Computed values

When V (Im-3m) is calculated with DFT (PBEsol), the average linear thermal expansion coefficient at 300 K is 8.108 ×10⁻⁶ K⁻¹, the mode-averaged Grüneisen parameter at T = 300 K is 1.536, the isobaric heat capacity at 300 K is 24.59 J/(mol K) and the entropy at 298.15 K is 30.01 J/(mol K). When it is measured, the linear thermal expansion coefficient is 8.3 10⁻⁶/K (286 to 373 K), the Grüneisen parameter is 1.29 (at normal volume (V/V0 = 1)), the heat capacity is 25 J/(mol K) (bcc, 298 K) and the standard entropy is 7.01 cal/(mol K) (298 K).
We ran DFT (PBEsol) on cubic PtIr3 (Pm-3m, cubic) and found that its average linear thermal expansion coefficient at 300 K is 6.710 ×10⁻⁶ K⁻¹, its mode-averaged Grüneisen parameter at T = 300 K is 2.522, its isobaric heat capacity at 300 K is 100.84 J/(mol K) and its entropy at 298.15 K is 146.64 J/(mol K). As measured, Pt0.25Ir0.75 (alloy, Fm-3m) has a linear thermal expansion coefficient of 7.38 10⁻⁶/K (295 to 378 K, push-rod dilatometry).